Formula, Space group, Functional, Remark, Result, observed
Ca3YCoHf6Ti5O28, P1, HSE, -, calculated least direct gap 4.15 eV; calculated band gap with spin-orbit coupling 4.02 eV, -
C12H25Cl3CuN4, R3, HSE, -, calculated least direct gap 3.31 eV, -
CaVO3, C2/c, HSE, -, calculated least direct gap 1.56 eV, -
Cs3Bi5Cu2S10, Pnnm, HSE, -, calculated least direct gap 1.48 eV; calculated band gap with spin-orbit coupling 1.00 eV; calculated least direct gap with spin-orbit coupling 1.00 eV, -
KGaPaCl6, P-31c, HSE, -, calculated least direct gap 3.47 eV, -
BiTeSe, C2/m, r²SCAN+rVV10, -, calculated least direct gap 0.29 eV; calculated band gap with spin-orbit coupling 0.06 eV, -
CsCaTiBr6, C2, HSE, -, calculated least direct gap 2.66 eV, -
Y5NbMo2O16, P2/c, HSE, -, calculated least direct gap 2.89 eV, -
Li2CaHfSe4, P2/m, HSE, -, calculated least direct gap 1.56 eV; calculated band gap with spin-orbit coupling 1.43 eV; calculated least direct gap with spin-orbit coupling 1.43 eV, -
MgSnF6, R-3, HSE, -, calculated least direct gap 7.80 eV, -
Nd2Te3, Pnma, r²SCANh, 4f levels left out, calculated least direct gap 0.60 eV, "Nd2Te3 (Th3P4 type, I-43d): band gap 0.6 eV"
CsSrMnBr5, C2/c, HSE, -, calculated least direct gap 4.99 eV, -
NaTl2InI4, P2/m, HSE, -, calculated least direct gap 1.99 eV; calculated band gap with spin-orbit coupling 1.70 eV; calculated least direct gap with spin-orbit coupling 1.77 eV, -
NaBa2AcTe4, P2/m, HSE, -, calculated least direct gap 1.78 eV; calculated band gap with spin-orbit coupling 1.52 eV; calculated least direct gap with spin-orbit coupling 1.52 eV, -
Dy3Si2O6Cl5, C2/m, HSE, 4f levels left out, calculated least direct gap 6.27 eV, -
CrNbO4, I41md, r²SCAN+U, -, calculated least direct gap 2.30 eV, "CrNbO4 (alloy, P42/mnm): band gap 2.39 eV (UV-vis diffuse reflectance)"